When unstrained MnNi3 (Pm-3m) is measured, the volume is 11.60 Å³/atom (diffraction).
Q: What does optB88-vdW give for L12 MnNi3 (Pm-3m) (-1% uniaxial strain along [110])?
A: The atomic volume is 11.2 A^3/atom.